formula	cell volume V (measured)
LuFe2Ge2 (I4/mmm, 10 atoms per cell, 295 K, powder XRD with Si standard)	160.3 Å³, or 16.03 Å³ per atom
LiBH8N2 (Cc, 96 atoms per cell, 298 K, diffraction)	821.1 Å³, or 8.55 Å³ per atom
SiC (6H, P63mc, 12 atoms per cell, high purity)	124.2 Å³, or 10.35 Å³ per atom